First-principles data

## C17H19ClN2O (P-1, No. 2)
r²SCAN+rVV10 results
V/N: 9 A^3/atom

## tetragonal barium metatitanate
vdW-DF-C09 results
V/N: 13 A^3/atom
measured: volume = 12.86 Å³/atom (diffraction)

## Pb3MgO (Pm-3m)
hybrid DFT (HSE06) results
V/N: 25 A^3/atom

## GePb3S3Se (R3m, No. 160)
DFT (PBEsol) results
V/N: 25 A^3/atom

## Bi3Mg8Rh2 (Cmmm, No. 65)
DFT (r2SCAN) results
V/N: 23 A^3/atom

## Ga3Ir4La2Ti (P-4m2, No. 115)
DFT (r2SCAN) results
V/N: 19 A^3/atom

## BiCsSSe (R3m, No. 160), +1.6% (0001) biaxial strain
DFT (r2SCAN) results
V/N: 33 A^3/atom

## La3RhSe2 (Immm, No. 71)
DFT (r2SCAN) results
V/N: 28 A^3/atom

## Ba4PbSe5 (I4, No. 79)
r²SCAN+rVV10 results
V/N: 35 A^3/atom

## CuGa3O5 (P63mc, No. 186)
DFT (r2SCAN) results
V/N: 11 A^3/atom

## C4H6S4 (P21/c, No. 14)
HSE06+D3(BJ) results
V/N: 13 A^3/atom
measured: volume = 13.47 Å³/atom (293 K, diffraction)

## BaO6Ta4 (P4/mmm, No. 123)
DFT (r2SCAN) results
V/N: 13 A^3/atom

## Mn4PtTa (F-43m, No. 216)
DFT (r2SCAN) results
V/N: 12 A^3/atom

## CaGeO5Zr (P-1, No. 2)
DFT (r2SCAN) results
V/N: 13 A^3/atom

## diamond (carbon), +1.2% [111] uniaxial strain
AIREBO (force field) results
V/N: 6 A^3/atom
measured: unstrained C (Fd-3m): volume = 5.67 Å³/atom (diffraction)

## Na2CdZn3AlGaSe8 (P1)
DFT (r2SCAN) results
V/N: 25 A^3/atom

## Cu4F8K (C2/m, No. 12)
DFT (r2SCAN) results
V/N: 17 A^3/atom

## B8Rh6Sc4Y3 (P6/mmm, No. 191)
DFT (r2SCAN) results
V/N: 14 A^3/atom

## CaCs2Te2 (Ibam, No. 72)
DFT (r2SCAN) results
V/N: 51 A^3/atom

## S2TeZn3 (I-4m2, No. 119)
DFT (PBEsol) results
V/N: 22 A^3/atom

## Ru2WO6 (Pmn21)
r²SCAN+U results
V/N: 11 A^3/atom

## AlCuP4 (P42/n, No. 86)
r²SCAN+rVV10 results
V/N: 19 A^3/atom

## Co2In3Ni (P4/mmm, No. 123)
DFT (PBEsol) results
V/N: 15 A^3/atom

## Sr2Pt4Zn3Sb (P-4m2)
DFT (r2SCAN) results
V/N: 20 A^3/atom